{"compound": "rhombohedral AsP3", "space_group": "R3m", "method": "rev-vdW-DF2", "DOS near EF (about ±0.2 eV) [states/eV per atom]": 0.174, "average band velocity magnitude at EF [10⁵ m/s]": 6.570}
{"compound": "orthorhombic La3As2Se", "space_group": "Immm", "method": "HISS", "DOS near EF (about ±0.2 eV) [states/eV per atom]": 0.238}
{"compound": "Co4N", "space_group": "Pm-3m", "system": "+0.75% biaxial strain in the (001) plane", "method": "r2SCAN", "DOS near EF (about ±0.2 eV) [states/eV per atom]": 0.994, "near-EF spin polarization [%]": -80.45, "highest spin moment of any atom [μ_B]": 2.091, "E_strained − E_unstrained [meV/atom]": 1.517, "average in-plane stress (σxx + σyy)/2 (tensile > 0) [GPa]": 3.367, "lab value": "Co4N (Pm-3m): ordered moment = 1.75 μB (film, for Co, 17 K, polarised neutron reflectivity at 0.5 T)"}
{"compound": "Ti2FeIr2PdAl2", "space_group": "P-4m2", "system": "-2% biaxial strain in the (001) plane", "method": "AM05", "DOS near EF (about ±0.2 eV) [states/eV per atom]": 0.496, "near-EF spin polarization [%]": 8.19, "highest spin moment of any atom [μ_B]": 0.601}
{"compound": "Pt4PdZn5", "space_group": "P4/mmm", "system": "(101) surface, 11.2 Å film", "method": "HSE06", "DOS near EF (about ±0.2 eV) [states/eV per atom]": 0.221}
{"compound": "rhombohedral Ru2Ag2Co", "space_group": "R3m", "method": "PBEsol", "DOS near EF (about ±0.2 eV) [states/eV per atom]": 0.953, "near-EF spin polarization [%]": -9.68, "highest spin moment of any atom [μ_B]": 1.496}
{"compound": "tetragonal Nb3Ru4Ag", "space_group": "I4/mmm", "system": "on the lattice of Nb3Ru4Cu", "method": "r2SCAN", "DOS near EF (about ±0.2 eV) [states/eV per atom]": 0.333}
{"compound": "orthorhombic Zr3CP", "space_group": "Cmcm", "method": "r²SCAN+SOC", "DOS near EF (about ±0.2 eV) [states/eV per atom]": 0.390}
{"compound": "rhombohedral Cu6Ga", "space_group": "R-3m", "method": "r²SCAN+SOC", "DOS near EF (about ±0.2 eV) [states/eV per atom]": 0.297}
{"compound": "Mn2FeCo", "space_group": "Amm2", "system": "-0.5% biaxial strain in the (001) plane", "method": "PBEsol", "DOS near EF (about ±0.2 eV) [states/eV per atom]": 1.290, "E_strained − E_unstrained [meV/atom]": 0.974, "average in-plane stress (σxx + σyy)/2 (tensile > 0) [GPa]": -3.014}
{"compound": "tetragonal UPSe", "space_group": "P4/nmm", "system": "+2.4% uniaxial strain along [001]", "method": "PBEsol+SOC", "DOS near EF (about ±0.2 eV) [states/eV per atom]": 1.611, "highest spin moment of any atom [μ_B]": 1.538, "maximum absolute m_orb over all atomic sites [μ_B]": 2.047, "lab value": "unstrained UPSe (ZrSiS type, P4/nmm): ordered moment = 1.4 μB (for U)"}
{"compound": "rhombohedral HfCoNiSi3", "space_group": "R3m", "system": "+0.5% biaxial strain in the (0001) plane", "method": "r²SCAN-L", "DOS near EF (about ±0.2 eV) [states/eV per atom]": 0.335}
{"compound": "HfCuGa", "space_group": "P-6m2", "method": "r²SCAN+rVV10+SOC", "DOS near EF (about ±0.2 eV) [states/eV per atom]": 0.238}
{"compound": "monoclinic Ti3S5Se", "space_group": "Cm", "method": "r²SCAN+rVV10", "DOS near EF (about ±0.2 eV) [states/eV per atom]": 0.095}
{"compound": "tetragonal FePt2Ga", "space_group": "P4/mmm", "method": "r2SCAN", "DOS near EF (about ±0.2 eV) [states/eV per atom]": 0.455, "average band velocity magnitude at EF [10⁵ m/s]": 3.422, "near-EF spin polarization [%]": -55.42, "highest spin moment of any atom [μ_B]": 3.172, "M_orb for the most magnetic atomic species [μ_B]": 0.068}
{"compound": "monoclinic HfTiSi4", "space_group": "C2/m", "method": "HISS", "DOS near EF (about ±0.2 eV) [states/eV per atom]": 0.311}
{"compound": "Lu2Mo2C3", "space_group": "C2/m", "system": "+1.5% biaxial strain in the (001) plane", "method": "SCAN", "DOS near EF (about ±0.2 eV) [states/eV per atom]": 0.304}
{"compound": "orthorhombic Ta2NbAsP2", "space_group": "Amm2", "system": "-3% uniaxial strain along [001]", "method": "PBEsol", "DOS near EF (about ±0.2 eV) [states/eV per atom]": 0.146, "E_strained − E_unstrained [meV/atom]": 9.959, "uniaxial stress (tension positive) [GPa]": -6.627}
{"compound": "gupeiite (triiron silicide)", "method": "r2SCAN", "DOS near EF (about ±0.2 eV) [states/eV per atom]": 0.717, "average band velocity magnitude at EF [10⁵ m/s]": 4.115, "near-EF spin polarization [%]": -41.99, "highest spin moment of any atom [μ_B]": 2.657, "lab value": "ordered moment = 1.35 μB (DO3 ordered, for Fe, polarized neutron diffraction)"}
{"compound": "orthorhombic LaNiAu2(110)", "space_group": "Cmcm", "system": "11.5 Å film", "method": "r2SCAN", "DOS near EF (about ±0.2 eV) [states/eV per atom]": 0.545}
{"compound": "orthorhombic ZrNb3Si2", "space_group": "Fmm2", "system": "+2% biaxial strain in the (010) plane", "method": "PBEsol", "DOS near EF (about ±0.2 eV) [states/eV per atom]": 0.689, "E_strained − E_unstrained [meV/atom]": 13.85, "average in-plane stress (σxx + σyy)/2 (tensile > 0) [GPa]": 6.683}
{"compound": "trigonal BaSi2", "space_group": "P-3m1", "system": "-1.5% biaxial strain in the (11-20) plane", "method": "N12-SX", "DOS near EF (about ±0.2 eV) [states/eV per atom]": 0.241, "average band velocity magnitude at EF [10⁵ m/s]": 6.851}
{"compound": "monoclinic La3FeAu(010)", "space_group": "C2/m", "system": "3.8 Å film", "method": "HISS", "DOS near EF (about ±0.2 eV) [states/eV per atom]": 0.473, "near-EF spin polarization [%]": -4.07, "highest spin moment of any atom [μ_B]": 1.550}
{"compound": "Zr2ZnGa3", "space_group": "R-3m", "method": "HSE06", "DOS near EF (about ±0.2 eV) [states/eV per atom]": 0.411}